First-principles data

* Ge/InAlP (12.5% In) heterojunction, (110) orientation, at the in-plane lattice constant of Ge: HSE06+SOC (remark: this method failed a lab check: barrier for electrons) conduction band offset (In₀.₁₂₅Al₀.₈₇₅P relative to Ge) -0.120 eV
* RbSmTe2 in R-3m, at 300 K: r²SCAN+rVV10 κ_L 2.6 W/(m K), phonon thermal conductivity of the isotopically pure crystal 2.7 W/(m K), phonon thermal conductivity κ_ph in grains of size 100 nm 2.1 W/(m K), lattice contribution to the thermal diffusivity 2.5 mm²/s, C_V per unit volume 1.07 MJ/(m³ K), mode-heat-capacity-weighted average anharmonic linewidth as a percentage of frequency 1.4
* CaLaPt2As2 in P-3m1: r²SCAN ρλ figure of merit along the worst transport axis 518 ×10⁻¹⁶ Ω m²
* Hf2Pd3Ag in P4mm, +1% uniaxial strain along [001]: HSE minimum optical phonon frequency ω_min at the Γ point (imaginary modes negative) 76.66 cm⁻¹
* hexagonal KSnAs (10-10) with a tetragonal SrNb₄O₆ (001) overlayer: r²SCAN+rVV10 (remark: this method failed a lab check: work of separation) work of separation 0.85 J/m²
* Ga₂SbP in I-42d, #122: r²SCAN minimum Ga–P interatomic distance 2.38 angstrom, minimum Ga–Sb interatomic distance 2.63 angstrom
* CeNiBi in F-43m, #216: r²SCAN modulus of rigidity 43 GPa, Young's modulus of elasticity 110 GPa
* Ag₂CdSiSe₂S₂ in C2, #5: r²SCAN+SOC spin splitting ΔE_VB 35 meV, conduction-band spin splitting Δ_c 0.00 meV, conduction-band spin-splitting constant α 0.07 eV Å
* CaMoO4 in C2/m: HSE calculated band gap 5.52 eV; vs observed: CaMoO4 (tetragonal scheelite, I41/a): band gap 4.5 eV (single crystal, optical absorption)
* MnNbMoO₆ in P4₂nm, #102: r²SCAN+SOC Mn orbital magnetic moment (spin quantization axis along c) -0.005 μ_B, Nb orbital magnetic moment (spin quantization axis along c) -0.001 μ_B, Mo orbital magnetic moment (spin quantization axis along c) -0.043 μ_B, orbital magnetic moment of manganese with spins along the a axis -0.003 μ_B, orbital magnetic moment of niobium with spins along the a axis -0.003 μ_B, orbital magnetic moment of molybdenum with spins along the a axis -0.040 μ_B
* YCuZnAs₂ in P3m1, #156: r²SCAN wavenumber shift per unit pressure of the highest-lying mode 3.9 cm-1/GPa, −d ln ω_max/d ln V 1.57, lowest mode Grüneisen parameter γ_i, excluding modes below 50 cm-1 1.2, B_0 87 GPa
* Lu2N in P-3m1, on the lattice of Y2N: r²SCAN basal-plane resistivity due to electron-phonon scattering at room temperature 55.96 uOhm cm, ρ_c (phonon-limited, 300 K) 76.06 uOhm cm, λ 0.586, electron mean free path at room temperature 2.853 nm
* LaCu₆Zn₆ in Immm, #71: r²SCAN C11 200 GPa, C12 67.4 GPa, C13 72.0 GPa, C22 190 GPa, C23 63.9 GPa, C33 180 GPa
* LaCo3Si2 in Imma: r²SCAN minimum Co–Si interatomic distance 2.30 angstrom, minimum La–Co interatomic distance 2.98 angstrom
* monoclinic ZrO2 in P21/c, Mg on Zr's site next to Si on Zr's site: HSE (remark: the host may rearrange around Mg_Zr–Si_Zr(+1); a lower state of Mg_Zr–Si_Zr(+1) may be missing) total magnetic moment in charge state +1 1 μ_B
* cadmium(II) oxide in P6₃mc, #186, n-type conduction: r²SCAN+SOC (remark: The undoped crystal's own electrons and holes change the coefficient by 10 μV/K or more up to 10¹⁸ per cm³ at 300 K, up to 10¹⁹ at 600 K and up to 10¹⁹ at 900 K, and the second set's often at heavier doping and lower temperature too. Those values hang on the gap, and on giving electrons and holes the same relaxation time. r2SCAN usually makes a gap too narrow) thermoelectric power at room temperature and a carrier density of 1e+18 cm⁻³ -121 uV/K, thermoelectric power at room temperature and a carrier density of 1e+19 cm⁻³ -57 uV/K
* Dy₂Ni₂In in Cmmm, #65: r²SCAN interband imaginary permittivity ε″ at 3 eV 12, interband imaginary permittivity ε″ at 5 eV 7.1
* La₃Sb₃N in C2/m, #12: HSE calculated band gap including spin-orbit coupling 0.00 eV
* YAgTeSe in Cmm2, at 300 K: r²SCAN+rVV10 force from third-order IFCs as % of that from second-order IFCs at classical thermal displacements 24, four-phonon share of heat-carrying phonon scattering in per cent 18, percentage contribution of tunneling to thermal conductivity 22
* MgLa₂Zn in Fm-3m, #225, (110) face, 10.7 Å film: GGA-PBEsol specific surface energy 0.86 J/m²
* Hf4Zr5 in I4/mmm: r²SCAN optical absorption per unit volume of a small spherical particle in water between 400 and 700 nm 17 μm²/μm³, optical absorption per unit volume of a small spherical particle in water between 700 and 1350 nm 5.1 μm²/μm³
* PtAu₁₄Zn in Amm2, #38: r²SCAN ρλ figure of merit along the worst transport axis 17.6 ×10⁻¹⁶ Ω m²
* LaRhIrAs₂ in P4/nmm, #129: r²SCAN principal component of the electric field gradient at the lanthanum site 0.21 ×10²¹ V/m², (V_xx − V_yy)/V_zz at the La site 0.00, La NQCC (absolute value) 1.06 MHz, highest zero-field quadrupole resonance frequency of the La nuclei 0.228 MHz, principal component of the electric field gradient at the rhodium site -3.97 ×10²¹ V/m², (V_xx − V_yy)/V_zz at the Rh site 0.00
* Lu₂Pd₂In in P4/mbm, #127: r²SCAN magnetization M 0.00 μ_B/atom
* Al4N2PSb in Pm, +1.5% uniaxial strain along [001]: BLYP cell volume per atom 17.2 Å³ per atom
* RhCl4F6 in P21/c: r²SCAN+rVV10 principal component of the electric field gradient at the rhodium site 19.5 ×10²¹ V/m², (V_xx − V_yy)/V_zz at the Rh site 0.08
* InNbO3 in R-3, holes: HSE06+SOC thermoelectric power at room temperature and a carrier density of 1e+18 cm⁻³ 411 uV/K, thermoelectric power at room temperature and a carrier density of 1e+19 cm⁻³ 220 uV/K, thermoelectric power at room temperature and a carrier density of 1e+20 cm⁻³ 73 uV/K
* ErMgAg in P-62m, #189: r²SCAN plasma energy 4.04 eV, RMS Fermi velocity 4.34 ×10⁵ m/s, electrical resistivity times electron MFP 14.4 ×10⁻¹⁶ Ω m², ħω_p,min 3.41 eV, ħω_p (max) 5.07 eV, resistivity scaling figure of merit ρλ for the best axis 8.69 ×10⁻¹⁶ Ω m²
* PbMn₂F₈ in I-42m, #121: HSE maximum absolute local magnetic moment on Mn (atomic-sphere integration) 3.28 μ_B
* Al2BP3 in I-4m2, +4.5% shear strain between [110] and [001]: LDA calculated smallest direct gap 0.910 eV
* RbCuF₅ in P4/mmm, #123: r²SCAN shifted to the HSE06 gap calculated optical absorption onset relative to E_g 0.15 eV, direct absorption edge (α = 10 μm⁻¹) 2.56 eV, α at 589 nm (direct transitions only) 0.00 per μm, ideal solar cell efficiency for a 0.5 μm thick absorber with direct absorption only 10.7 %
* Rb₃AcNp₂O₉ in P-3m1, #164: r²SCAN+U largest magnetic moment from the spin density integrated over an atomic sphere 1.08 μ_B